{"compound": "monoclinic calcium lanthanum yttrium selenide Ca2LaYSe4", "space_group": "P2/m, #10", "method": "r2SCAN+rVV10", "atomic volume [Å³ per atom]": 25.7}
{"compound": "HfVTe4", "space_group": "P2/m", "method": "r2SCAN+rVV10", "atomic volume [Å³ per atom]": 29.1}
{"compound": "tetragonal Nb5W3 intermetallic", "space_group": "P4/mmm, #123", "method": "PET-OMAD-S (machine-learned potential)", "atomic volume [Å³ per atom]": 16.8}
{"compound": "tetragonal lanthanum scandium cobalt carbide LaScCo2C2", "space_group": "P-4m2, #115", "method": "DFT-PBEsol", "atomic volume [Å³ per atom]": 14.5}
{"compound": "trigonal InAl2N2Sb", "space_group": "P3m1, #156", "method": "r2SCAN+rVV10", "atomic volume [Å³ per atom]": 17.8}
{"compound": "Nb2TaSiGe5", "space_group": "C2", "method": "DFT-PBEsol", "atomic volume [Å³ per atom]": 15.6}
{"compound": "triclinic C8H10ClN3O", "space_group": "P-1, #2", "method": "r2SCAN+rVV10", "atomic volume [Å³ per atom]": 9.8, "expt.": "volume = 10.06 Å³/atom (150 K, diffraction)"}
{"compound": "triclinic C10H6Br2AgI4N2", "space_group": "P-1, #2", "system": "at 3 gigapascals", "method": "r2SCAN+D3(BJ)", "atomic volume [Å³ per atom]": 15.5}
{"compound": "monoclinic C14H8S2", "space_group": "P2_1/c, #14", "system": "at 4 gigapascals", "method": "r2SCAN+D3(BJ)", "atomic volume [Å³ per atom]": 9.1}
{"compound": "monoclinic Ba5PI5", "space_group": "C2/m, #12", "method": "r2SCAN+rVV10", "atomic volume [Å³ per atom]": 43.5}
{"compound": "orthorhombic Cu2GeTeSe2", "space_group": "Cmc2_1, #36", "method": "PET-OMat-S (machine-learned potential)", "atomic volume [Å³ per atom]": 23.9}
{"compound": "tetragonal cesium lithium iodide CsLiI2", "space_group": "P4/nmm, #129", "system": "-1.5% strain applied along the [001] axis", "method": "DFT-PBEsol", "atomic volume [Å³ per atom]": 39.3}
{"compound": "monoclinic calcium metavanadate", "space_group": "C2/m, #12", "method": "DFT-r2SCAN", "atomic volume [Å³ per atom]": 12.3}
{"compound": "monoclinic molybdenum platinum selenide Mo2PtSe6", "space_group": "C2/m, #12", "method": "rev-vdW-DF2", "atomic volume [Å³ per atom]": 21.6}
{"compound": "Cs2SnCl4", "space_group": "Fmm2", "method": "r2SCAN+rVV10", "atomic volume [Å³ per atom]": 37.1}
{"compound": "In2GaN2As", "space_group": "P3m1", "method": "DFT-r2SCAN", "atomic volume [Å³ per atom]": 17.8}
{"compound": "orthorhombic SrLaMnFeO6", "space_group": "Pmma, #51", "method": "r2SCAN+U", "atomic volume [Å³ per atom]": 11.6}
{"compound": "tetragonal cadmium mercury selenide Cd3Hg2Se5", "space_group": "I-4m2, #119", "system": "+2% strain applied along the [100] axis", "method": "MACE-MPA-0+D3(BJ) (machine-learned potential)", "atomic volume [Å³ per atom]": 29.4}
{"compound": "trigonal MgZn5Se2Te4", "space_group": "P3m1, #156", "method": "AM05", "atomic volume [Å³ per atom]": 27.2}
{"compound": "orthorhombic protactinium iron silicide PaFeSi", "space_group": "Cmcm, #63", "method": "DFT-r2SCAN", "atomic volume [Å³ per atom]": 17.2}
{"compound": "IrB", "space_group": "P63/mmc", "method": "DFT-r2SCAN", "atomic volume [Å³ per atom]": 10.4}
{"compound": "tetragonal CrFe5Tl2 intermetallic", "space_group": "I4/mmm, #139", "method": "DFT-r2SCAN", "remark": "doubtful", "atomic volume [Å³ per atom]": 15.3}
{"compound": "C16H30N2O4", "space_group": "C2", "method": "r2SCAN+rVV10", "atomic volume [Å³ per atom]": 8.2}
{"compound": "Sr(Ru0.75As0.25)2O6", "space_group": "P-31m, #162", "system": "randomly mixed alloy", "method": "DFT-r2SCAN", "atomic volume [Å³ per atom]": 13.5}